{"compound": "Fe3Ge", "space_group": "Pm-3m", "method": "LDA", "density of states within about 0.4 eV of the Fermi level [states/eV per atom]": 1.104, "spin polarisation near the Fermi level [%]": -52.53, "largest spin moment on one atom [μB]": 2.036, "lab value": "ordered moment = 2.2 μB (for Fe, by magnetisation measurements)"}
{"compound": "MgCd3Zr4Zn4", "space_group": "I4mm", "method": "SOGGA11", "density of states within about 0.4 eV of the Fermi level [states/eV per atom]": 0.565, "energy of mixing from MgZrZn and CdZrZn in the P4/nmm structure [meV/atom]": -16.49}
{"compound": "tetragonal BaAu2GaAl", "space_group": "I-4m2, No. 119", "system": "neutral Al-on-Ba antisite defect, 25-atom cell", "method": "SOGGA11", "density of states within about 0.4 eV of the Fermi level [states/eV per atom]": 0.463}
{"compound": "TaNbPt2Au8", "space_group": "C2/m", "system": "on the lattice of TaNbPt2Pd8", "method": "rev-vdW-DF2", "density of states within about 0.4 eV of the Fermi level [states/eV per atom]": 0.655}